Calculated properties

When Cd4BeTe5 (I-4) is calculated with B3LYP, the theoretical minimum direct band gap is 1.95 eV, the theoretical Eg^SOC is 1.64 eV, the mass per unit volume is 5.39 g/cm³ and the energy relative to competing phases is 21 meV per atom.

We ran HSE06 on Zr2ON2 (C2, no. 5) and found that its theoretical minimum direct band gap is 3.13 eV and its theoretical Eg^SOC is 3.13 eV.

When the sodium zinc tin sulfide Na2ZnSn2S6 (Fdd2, no. 43) (lattice parameters and atomic positions from r2SCAN+rVV10) is calculated with G0W0 from r2SCAN, plus r2SCAN's shift by spin-orbit coupling, the theoretical minimum direct band gap is 3.40 eV. Experiment gives it a band gap of 2.71 eV (orthorhombic).

We ran HSE06 on Hf2Se3S (P-3m1, no. 164) and found that its theoretical minimum direct band gap is 1.36 eV, its theoretical Eg^SOC is 1.05 eV and its theoretical lowest direct bandgap including spin-orbit interaction is 1.18 eV. In experiments on Hf2Se3S (alloy, P-3m1), the band gap is 1.35 eV (300 K, optical absorption edge).